First-principles data

Sc$_{2}$SrAsS$_{2}$ [P-3m1] by r²SCAN -> magnetic moment per atom 0.00 μB/atom
CuAs2O4 [P42/mbc] by revPBE+D3 -> magnetic moment per atom 0.14 μB/atom; vs experiment: net moment = 0.15 μB/atom (at 1.85 K, by SQUID magnetometry, on randomly oriented crystals)